DFT results

With r2SCAN, we obtain for LiHfCo2H6 (space group Fm-3m) a bulk elastic modulus of 155 GPa.

Calculations on LaAuGa (space group P6_3/mmc) with r2SCAN+D3(BJ)-ATM yield a bulk elastic modulus of 82 GPa.

With PET-MAD-S 1.6 (machine-learned potential), we obtain for delta′-NbN a bulk elastic modulus of 238 GPa. Measurements on NbN (hexagonal epsilon-NbN, P63/mmc) find a bulk modulus of 373.3 GPa (ceramic, 300 K, ultrasonic interferometry).

Calculations on ZnSi4P4Br2 (space group Pm) with r2SCAN+rVV10 yield a bulk elastic modulus of 46 GPa.

Calculations on ordered Sn0.5Si0.5O2 (space group I4_1md) with PBEsol yield a bulk elastic modulus of 216 GPa.

Calculations on PdCuSn2 (space group P-3m1) with r2SCAN yield a bulk elastic modulus of 103 GPa.

With PBEsol, we obtain for HfTaSi (space group Ima2) a bulk elastic modulus of 185 GPa.

Calculations on cubic LaAlO3 (space group Pm-3m) with r2SCAN yield a bulk elastic modulus of 212 GPa. In experiments on LaAlO3 (R-3c), the bulk modulus is 190 GPa.

Calculations on hexagonal Li3Sb (space group P6_3/mmc) with PBEsol yield a bulk elastic modulus of 30 GPa.

Calculations on L21 HfAu2In with PBEsol yield a bulk elastic modulus of 149 GPa.

Calculations on double perovskite Cs2AgInBr6 (space group Fm-3m) with WC yield a bulk elastic modulus of 29 GPa.

With r2SCAN, we obtain for Sr2AlSbO6 (space group Fm-3m) a bulk elastic modulus of 177 GPa.

With r2SCAN+rVV10, we obtain for Be2As2O7 (space group P1) a bulk elastic modulus of 54 GPa.

With r2SCAN, we obtain for ScCoB2 (space group Pnma) a bulk elastic modulus of 202 GPa.

Calculations on B20 PtAl (space group P2_13) with PET-OMAD-S (machine-learned potential) yield a bulk elastic modulus of 183 GPa.

With PBEsol, we obtain for rock-salt PbSe (space group Fm-3m) a bulk elastic modulus of 54 GPa. Experiment gives PbSe (Fm-3m) a bulk modulus of 47.9 GPa (rock salt, 298 K, high-pressure neutron powder diffraction).